Calculations on tetragonal Ru4MoV5 (No. 123) with r2SCAN meta-GGA yield an E_above_hull of 22 meV per atom, a cohesive energy of the solid of 5.72 eV atom⁻¹, a total density of states (TDOS) at E_F of 0.89 per eV per atom, a bare linear specific-heat coefficient γ_b of 21.0 mJ/(mol K²) and a crystallographic density D_x of 9.23 g/cc.
Calculations on monoclinic Pd5P (No. 12) with r2SCAN meta-GGA yield an E_above_hull of 26 meV per atom, a cohesive energy of the solid of 4.33 eV atom⁻¹, a total density of states (TDOS) at E_F of 0.46 per eV per atom, a bare linear specific-heat coefficient γ_b of 6.54 mJ/(mol K²) and a crystallographic density D_x of 10.47 g/cc.
With r2SCAN meta-GGA, we obtain for LaIr2GaGe (P4/nmm) an E_above_hull of 0.0 meV per atom, a cohesive energy of the solid of 5.85 eV atom⁻¹, a total density of states (TDOS) at E_F of 0.58 per eV per atom, a bare linear specific-heat coefficient γ_b of 6.80 mJ/(mol K²), a crystallographic density D_x of 11.8 g/cc and a formation energy with SOC of -0.857 eV atom⁻¹.
Calculations on orthorhombic BiCu (No. 51) with r2SCAN+rVV10 yield an E_above_hull of 78 meV per atom, a cohesive energy of the solid of 3.26 eV atom⁻¹, a total density of states (TDOS) at E_F of 0.29 per eV per atom, a bare linear specific-heat coefficient γ_b of 1.38 mJ/(mol K²), a crystallographic density D_x of 10.45 g/cc and a formation energy with SOC of 0.102 eV atom⁻¹.
Calculations on triclinic NbTa4Ti2 (No. 2) with r2SCAN meta-GGA yield an E_above_hull of 44 meV per atom, a cohesive energy of the solid of 6.77 eV atom⁻¹, a total density of states (TDOS) at E_F of 1.29 per eV per atom, a bare linear specific-heat coefficient γ_b of 21.28 mJ/(mol K²), a crystallographic density D_x of 12.17 g/cc and a formation energy with SOC of 0.035 eV atom⁻¹.
With r2SCAN+rVV10, we obtain for monoclinic CrAgRbTe3 (No. 11) an E_above_hull of 34 meV per atom, a cohesive energy of the solid of 3.10 eV atom⁻¹, a total density of states (TDOS) at E_F of 0.28 per eV per atom, a bare linear specific-heat coefficient γ_b of 3.96 mJ/(mol K²), a crystallographic density D_x of 5.83 g/cc and a formation energy with SOC of -0.555 eV atom⁻¹.
Calculations on orthorhombic CuCoZrHf (No. 38) with r2SCAN meta-GGA yield an E_above_hull of 79 meV per atom, a cohesive energy of the solid of 5.38 eV atom⁻¹, a total density of states (TDOS) at E_F of 0.62 per eV per atom, a bare linear specific-heat coefficient γ_b of 5.84 mJ/(mol K²), a crystallographic density D_x of 9.76 g/cc and a formation energy with SOC of -0.214 eV atom⁻¹.
With r2SCAN meta-GGA, we obtain for lonsdaleite-type Sn an E_above_hull of 17 meV per atom, a cohesive energy of the solid of 3.24 eV atom⁻¹, a total density of states (TDOS) at E_F of 0.02 per eV per atom, a bare linear specific-heat coefficient γ_b of 0.05 mJ/(mol K²), a crystallographic density D_x of 5.57 g/cc and a formation energy with SOC of 0.017 eV atom⁻¹. Experiment gives Sn (I41/amd) a Sommerfeld coefficient of 1.78 mJ/(mol K²) (from the heat capacity). Experiment gives Sn (grey, Fd-3m) a formation enthalpy of -2.1 kJ/mol (298 K). Experiment gives Sn (tetragonal, I41/amd) a cohesive energy of 3.14 eV per atom. Experiment gives Sn (white tin, I41/amd) a density of 7.3 g/cm³ (293 K).
With r2SCAN meta-GGA, we obtain for Y4Pd2InGe4 (C2/m) an E_above_hull of 0.0 meV per atom, a cohesive energy of the solid of 4.83 eV atom⁻¹, a total density of states (TDOS) at E_F of 0.26 per eV per atom, a bare linear specific-heat coefficient γ_b of 6.8 mJ/(mol K²) and a crystallographic density D_x of 7.06 g/cc.
With r2SCAN meta-GGA, we obtain for monoclinic ZnAg3Ba3 (No. 12) an E_above_hull of 15 meV per atom, a cohesive energy of the solid of 2.57 eV atom⁻¹, a total density of states (TDOS) at E_F of 0.64 per eV per atom, a bare linear specific-heat coefficient γ_b of 10.50 mJ/(mol K²) and a crystallographic density D_x of 5.72 g/cc.
With r2SCAN meta-GGA, we obtain for Ta6WMo5 (Immm) an E_above_hull of 3 meV per atom, a cohesive energy of the solid of 7.17 eV atom⁻¹, a total density of states (TDOS) at E_F of 0.64 per eV per atom, a bare linear specific-heat coefficient γ_b of 18.0 mJ/(mol K²), a crystallographic density D_x of 14.55 g/cc and a formation energy with SOC of -0.187 eV atom⁻¹.
Calculations on tetragonal Al3Zn4AuY2 (No. 115) with r2SCAN meta-GGA yield an E_above_hull of 78 meV per atom, a cohesive energy of the solid of 3.29 eV atom⁻¹, a total density of states (TDOS) at E_F of 0.35 per eV per atom, a bare linear specific-heat coefficient γ_b of 8.3 mJ/(mol K²), a crystallographic density D_x of 6.45 g/cc and a formation energy with SOC of -0.462 eV atom⁻¹.
With r2SCAN meta-GGA, we obtain for Hf3Co4Ge2Si2 (Immm) an E_above_hull of 0.0 meV per atom, a cohesive energy of the solid of 5.68 eV atom⁻¹, a total density of states (TDOS) at E_F of 0.40 per eV per atom, a bare linear specific-heat coefficient γ_b of 10.3 mJ/(mol K²), a crystallographic density D_x of 10.41 g/cc and a formation energy with SOC of -0.669 eV atom⁻¹.
Calculations on tetragonal Co2TaMg (No. 123) with r2SCAN meta-GGA yield an E_above_hull of 7 meV per atom, a cohesive energy of the solid of 4.88 eV atom⁻¹, a total density of states (TDOS) at E_F of 0.42 per eV per atom, a bare linear specific-heat coefficient γ_b of 3.96 mJ/(mol K²), a crystallographic density D_x of 9.21 g/cc and a formation energy with SOC of -0.102 eV atom⁻¹.
With r2SCAN meta-GGA, we obtain for tetragonal Al2PdRh (No. 123) an E_above_hull of 55 meV per atom, a cohesive energy of the solid of 5.17 eV atom⁻¹, a total density of states (TDOS) at E_F of 0.41 per eV per atom, a bare linear specific-heat coefficient γ_b of 3.88 mJ/(mol K²) and a crystallographic density D_x of 7.97 g/cc.
Calculations on VNiIr (Cm) with r2SCAN meta-GGA yield an E_above_hull of 36 meV per atom, a cohesive energy of the solid of 5.87 eV atom⁻¹, a total density of states (TDOS) at E_F of 0.72 per eV per atom, a bare linear specific-heat coefficient γ_b of 5.07 mJ/(mol K²), a crystallographic density D_x of 13.28 g/cc and a formation energy with SOC of -0.389 eV atom⁻¹.
With r2SCAN meta-GGA, we obtain for orthorhombic MgSc3O (No. 63) an E_above_hull of 58 meV per atom, a cohesive energy of the solid of 4.59 eV atom⁻¹, a total density of states (TDOS) at E_F of 0.65 per eV per atom, a bare linear specific-heat coefficient γ_b of 7.65 mJ/(mol K²) and a crystallographic density D_x of 3.16 g/cc.
Calculations on tetragonal AgMnBaAs2 (No. 119) with r2SCAN meta-GGA yield an E_above_hull of 60 meV per atom, a cohesive energy of the solid of 3.51 eV atom⁻¹, a total density of states (TDOS) at E_F of 0.26 per eV per atom, a bare linear specific-heat coefficient γ_b of 3.05 mJ/(mol K²) and a crystallographic density D_x of 6.27 g/cc.
With r2SCAN meta-GGA, we obtain for tetragonal Al3IrCo2 (No. 123) an E_above_hull of 17 meV per atom, a cohesive energy of the solid of 5.27 eV atom⁻¹, a total density of states (TDOS) at E_F of 0.21 per eV per atom, a bare linear specific-heat coefficient γ_b of 3.00 mJ/(mol K²), a crystallographic density D_x of 8.94 g/cc and a formation energy with SOC of -0.698 eV atom⁻¹.
With r2SCAN meta-GGA, we obtain for monoclinic In3Ti2Sc4N3 (No. 15) an E_above_hull of 22 meV per atom, a cohesive energy of the solid of 5.22 eV atom⁻¹, a total density of states (TDOS) at E_F of 0.40 per eV per atom, a bare linear specific-heat coefficient γ_b of 11.4 mJ/(mol K²) and a crystallographic density D_x of 5.68 g/cc.
With r2SCAN meta-GGA, we obtain for cubic AlCr4Ti (No. 216) an E_above_hull of 271 meV per atom, a cohesive energy of the solid of 3.58 eV atom⁻¹, a total density of states (TDOS) at E_F of 0.79 per eV per atom, a bare linear specific-heat coefficient γ_b of 11.16 mJ/(mol K²) and a crystallographic density D_x of 6.06 g/cc.
With r2SCAN+rVV10, we obtain for monoclinic TiGaCuTe3 (No. 11) an E_above_hull of 127 meV per atom, a cohesive energy of the solid of 3.70 eV atom⁻¹, a total density of states (TDOS) at E_F of 0.10 per eV per atom, a bare linear specific-heat coefficient γ_b of 1.44 mJ/(mol K²), a crystallographic density D_x of 6.34 g/cc and a formation energy with SOC of -0.423 eV atom⁻¹.
Calculations on orthorhombic Au4AgV (No. 47) with r2SCAN meta-GGA yield an E_above_hull of 30 meV per atom, a cohesive energy of the solid of 3.63 eV atom⁻¹, a total density of states (TDOS) at E_F of 0.44 per eV per atom, a bare linear specific-heat coefficient γ_b of 6.30 mJ/(mol K²), a crystallographic density D_x of 15.31 g/cc and a formation energy with SOC of -0.095 eV atom⁻¹.
With r2SCAN meta-GGA, we obtain for Pd8GaBi2 (C2/m) an E_above_hull of 41 meV per atom, a cohesive energy of the solid of 3.96 eV atom⁻¹, a total density of states (TDOS) at E_F of 0.35 per eV per atom, a bare linear specific-heat coefficient γ_b of 9.2 mJ/(mol K²), a crystallographic density D_x of 11.92 g/cc and a formation energy with SOC of -0.272 eV atom⁻¹.